Within r²SCAN, RuTi4Hf in C2/m, #12 is found to have a magnetic moment per atom of 0.00 μ_B/atom.
Within r²SCAN, EuBi2O4At in P4/mmm is found to have a magnetic moment per atom of 0.00 μ_B/atom.
Within r²SCAN, CuIn3P2Te2 in P-4m2 is found to have a magnetic moment per atom of 0.00 μ_B/atom.
Within BLYP, α-MnS in Fm-3m, #225 (remark: in its own antiferromagnetic order) is found to have a magnetic moment per atom of 0.00 μ_B/atom.
Within r²SCAN, NpCu2Sr2S5 in C2/m, #12 is found to have a magnetic moment per atom of 0.00 μ_B/atom.
Tc8Bi5La3O40 in P1, #1 was studied in r2SCANh, where its magnetic moment per atom equals 0.00 μ_B/atom.
In experiments on ZnCr2Se4 (Fd-3m), the saturation moment per atom is 0.82 μB (spinel, in a saturating field, 5 K, magnetometry). ZnCr2Se4 in Fd-3m was studied in r2SCANh, where its magnetic moment per atom equals 0.86 μ_B/atom.
Within r²SCAN, Sc2Fe2Ge3 in Cmcm is found to have a magnetic moment per atom of 0.71 μ_B/atom.
BaY3(BO3)4 in R32 was studied in r²SCAN, where its magnetic moment per atom equals 0.05 μ_B/atom.
Within r²SCAN, RuVB2 in Pmc21, #26 is found to have a magnetic moment per atom of 0.00 μ_B/atom.
PtSrSb2 in Cmcm, #63 was studied in r2SCAN+rVV10, where its magnetic moment per atom equals 0.00 μ_B/atom.
Ti4GaO8 in Cm, #8 was studied in r2SCAN+U (remark: the magnetic order is undecided), where its magnetic moment per atom equals 0.07 μ_B/atom.